{"compound": "(0001) Cr3Pt2N2 surface", "space_group": "P-3m1, No. 164", "system": "NSP calculation", "method": "PBEsol", "specific surface energy [J/m^2]": 1.47}
{"compound": "CaY2Te3", "space_group": "P-3m1, No. 164", "method": "SevenNet-l3i5 (machine-learned potential)", "remark": "without LO-TO splitting", "ω_max(Γ) [cm⁻¹]": 144}
{"compound": "SrAl2O4", "space_group": "P63", "method": "r2SCAN", "linear thermal expansion coefficient α_a at room temperature [ppm/°C]": 4.4, "thermal expansion coefficient along the b axis at room temperature [ppm/°C]": 4.4, "lattice thermal expansion coefficient (1/c)(dc/dT) at room temperature [ppm/°C]": 7.7}
{"compound": "BaCa2F8", "space_group": "C2/m, No. 12", "method": "r2SCAN", "number of electrons in occupied 5p states per Ba atom": 6.0, "barycentre of the filled part of the Ba 5p band referenced to the valence band edge E_v [eV]": -8.58, "number of electrons in occupied 2p states per F atom": 5.6, "barycentre of the filled part of the F 2p band referenced to the valence band edge E_v [eV]": -1.37}
{"compound": "Ba5Ga2Sb", "space_group": "Fmmm, No. 69", "system": "neutral missing Sb atom (v_Sb), 32-atom cell, chemical potentials of the pure elements", "method": "r2SCAN+SOC", "remark": "doubtful: it includes the strain energy of another functional's geometry", "formation energy E_f [eV]": 3.68}
{"compound": "WMo3", "space_group": "Immm, No. 71", "method": "r2SCAN", "imaginary part of the interband dielectric function at 3 eV": 24, "imaginary part of the interband dielectric function at 5 eV": 27}
{"compound": "Au6LiAg", "space_group": "Cmmm", "system": "-0.75% uniaxial strain along [010]", "method": "MACE-MPA-0 (machine-learned potential)", "min. optical phonon freq. at Γ (imag. as negative) [cm⁻¹]": 45.48}
{"compound": "ScPdAuIn", "space_group": "F-43m, No. 216", "method": "r2SCAN", "λ_dip (reflectance) [nm]": 490, "reflectivity at the bottom of the spectral dip [%]": 30}
{"compound": "LaNiRhSi2", "space_group": "I-4m2, No. 119", "method": "r2SCAN", "number of electrons in occupied 4d states per Rh atom": 8.4, "band center ε_4d − E_F of occupied Rh states [eV]": -3.29, "number of electrons in occupied 3p states per Si atom": 2.9, "band center ε_3p − E_F of occupied Si states [eV]": -3.47}
{"compound": "Y2FeAlO6", "space_group": "P2_1/c, No. 14", "system": "for T = 600 K", "method": "r2SCAN+U", "lattice contribution to the thermal conductivity [W m-1 K-1]": 3.8, "κ_L (isotopically pure) [W m-1 K-1]": 3.8, "κ_ph with boundary scattering for 100 nm grains [W m-1 K-1]": 3.1, "lattice heat diffusivity [mm²/s]": 1.1, "C_V/V [MJ/(m³ K)]": 3.56, "heat-capacity-weighted anharmonic phonon linewidth as a percentage of frequency": 4.2}
{"compound": "silver(II) nitrate", "space_group": "P2_1/c, No. 14", "method": "r2SCAN+rVV10", "single-crystal elastic constant C44 [GPa]": 29.0, "single-crystal elastic constant C55 [GPa]": 11.9, "single-crystal elastic constant C66 [GPa]": 10.0, "single-crystal elastic constant C15 [GPa]": -1.8, "single-crystal elastic constant C25 [GPa]": -5.7, "single-crystal elastic constant C35 [GPa]": 1.5}
{"compound": "ZrTi6Ge4", "space_group": "R-3m, No. 166", "method": "r2SCAN", "EFG tensor eigenvalue V_zz for Zr [×10²¹ V/m²]": -8.48, "η_Q(Zr)": 0.00, "magnitude of the Zr quadrupole coupling constant [MHz]": 36.1, "highest pure quadrupole resonance frequency of zirconium [MHz]": 10.8, "EFG tensor eigenvalue V_zz for Ti [×10²¹ V/m²]": -3.24, "η_Q(Ti)": 0.44}
{"compound": "film of Co2MnSn(100) on CaSe(100)", "method": "r2SCAN+rVV10", "remark": "this method failed a lab check: work of separation", "work of interfacial separation [J/m^2]": 1.23}
{"compound": "Na2MgSi5O12 pyroxene", "system": "antisite Si on the Mg sublattice (Si_Mg)", "method": "r2SCAN with HSE06 band edges", "remark": "further charges may be stable", "photoluminescence linewidth at room temperature for recombination of a valence-band hole with the defect in charge state +1 [eV]": 0.98}
{"compound": "film of Al(100) on FeGa3(001)", "method": "r2SCAN+rVV10", "shortest interfacial contact distance [angstrom]": 2.41, "potential step due to the interface dipole [eV]": -0.0410}
{"compound": "Fm-3m Pd(111) on R-3m Bi2Te3(0001)", "method": "r2SCAN+rVV10", "remark": "this method failed a lab check: work of separation", "work of interfacial separation [J/m^2]": 1.94}
{"compound": "Ti8Al2C3N3", "space_group": "P-3m1, No. 164", "method": "r2SCAN", "single-crystal elastic constant C11 [GPa]": 408, "single-crystal elastic constant C12 [GPa]": 88.4, "single-crystal elastic constant C13 [GPa]": 102, "single-crystal elastic constant C33 [GPa]": 359, "single-crystal elastic constant C44 [GPa]": 154, "single-crystal elastic constant C14 [GPa]": 2.8}
{"compound": "Ge3SiO8", "space_group": "P3_221, No. 154", "system": "Ge self-interstitial (Ge_i)", "method": "HSE06", "remark": "further charges may be stable", "ε(4+/2+) − E_v [eV]": 1.05, "E_c − ε(4+/2+) [eV]": 4.89, "ε(2+/0) − E_v [eV]": 3.31, "E_c − ε(2+/0) [eV]": 2.63}
{"compound": "Zr2PdCu", "space_group": "P4/mmm, No. 123", "method": "r2SCAN", "λ_dip (reflectance) [nm]": 400, "reflectivity at the bottom of the spectral dip [%]": 30}
{"compound": "SrPu4O12", "space_group": "C2/m, No. 12", "method": "r2SCAN+U", "average atomic basin volume of strontium from Bader analysis [Å^3]": 15.7, "average atomic basin volume of plutonium from Bader analysis [Å^3]": 15.3, "average atomic basin volume of oxygen from Bader analysis [Å^3]": 16.4}
{"compound": "Sb8Te9", "space_group": "R-3m, No. 166", "method": "r2SCAN+rVV10", "atomic volume [A^3/atom]": 32.5, "experiment": "volume 31.85 Å³/atom (293 K, diffraction)"}
{"compound": "YPuS3", "space_group": "Pnma", "method": "r2SCAN", "mean net atomic charge of Y from Bader analysis [e]": 2.02, "mean net atomic charge of Pu from Bader analysis [e]": 1.82, "mean net atomic charge of S from Bader analysis [e]": -1.28}
{"compound": "C16H13F6N5O", "space_group": "P1, No. 1", "method": "r2SCAN+rVV10", "number of electrons in occupied 2p states per C atom": 2.5, "barycentre of the filled part of the C 2p band referenced to the valence band edge E_v [eV]": -5.61, "number of electrons in occupied 1s states per H atom": 0.7, "barycentre of the filled part of the H 1s band referenced to the valence band edge E_v [eV]": -5.61, "number of electrons in occupied 2p states per O atom": 4.7, "barycentre of the filled part of the O 2p band referenced to the valence band edge E_v [eV]": -3.06}
{"compound": "La(SH)2Br", "space_group": "P2_1/m, No. 11", "method": "r2SCAN shifted to the HSE06 gap", "589 nm refractive index for polarization 9° off the c-axis": 2.14, "589 nm index of refraction with vibration direction approximately normal to (100)": 2.14, "real part of the refractive index for E ∥ b at 589 nm": 2.17}